Li2MgI2Br2 (Cmmm) by HSE06 => calculated min. direct gap 4.60 eV, calculated E_gap with SO coupling 4.33 eV, calculated lowest direct bandgap including spin-orbit interaction 4.44 eV
Ag2O8P2V (No. 14) by HSE06 => calculated min. direct gap 3.68 eV
FHNa2O (No. 11) by HSE06 => calculated min. direct gap 5.63 eV, calculated E_gap with SO coupling 5.63 eV
(N2H6)Br2·2H2O (P21/c) by HSE06 => calculated min. direct gap 5.85 eV, calculated E_gap with SO coupling 5.75 eV
BeBr2 (No. 137) by HSE06 => calculated min. direct gap 5.36 eV
Ga5KP6Sn (No. 156) by HSE06 => calculated min. direct gap 1.70 eV, D_calc 3.92 g cm⁻³, E_hull (compound itself excluded from the hull) 28 meV atom⁻¹
C13H18O2 (No. 2) by r2SCAN+rVV10 => calculated min. direct gap 4.78 eV
wolframite-type MnMoO4 (No. 13) by PBE0 => calculated min. direct gap 3.70 eV
BaO3Te (No. 4) by HSE06 => calculated min. direct gap 5.09 eV, calculated E_gap with SO coupling 4.95 eV, calculated lowest direct bandgap including spin-orbit interaction 5.06 eV; vs expt.: BaO3Te (P21/m): smallest direct gap = 3.8 eV (powder, diffuse reflectance), optical gap = 3.8 eV (from a Tauc plot for direct transitions, at an unstated temperature, by diffuse reflectance, on a powder)
double perovskite La2LiO6Os by HSE06 => calculated min. direct gap 2.40 eV, calculated E_gap with SO coupling 2.28 eV
CsCuTe (No. 12) by HSE06 => calculated min. direct gap 1.68 eV, calculated E_gap with SO coupling 1.62 eV, calculated lowest direct bandgap including spin-orbit interaction 1.62 eV
Cs2Sb2SrYb (No. 115) by HSE06 => calculated min. direct gap 1.99 eV, calculated E_gap with SO coupling 1.41 eV, calculated lowest direct bandgap including spin-orbit interaction 1.43 eV
F15NbOSn6 (No. 9) by HSE06 => calculated min. direct gap 3.95 eV, calculated E_gap with SO coupling 3.95 eV, calculated lowest direct bandgap including spin-orbit interaction 3.95 eV
Sm2SnS5 (Pbam) by HSE06 (remark: 4f levels left out) => calculated min. direct gap 0.82 eV
Cd2F9K3Pb (No. 164) by HSE06 => calculated min. direct gap 5.36 eV, calculated E_gap with SO coupling 4.57 eV, calculated lowest direct bandgap including spin-orbit interaction 5.15 eV
CuInO8W2 (No. 15) by HSE06 => calculated min. direct gap 1.75 eV, calculated E_gap with SO coupling 1.67 eV, calculated lowest direct bandgap including spin-orbit interaction 1.72 eV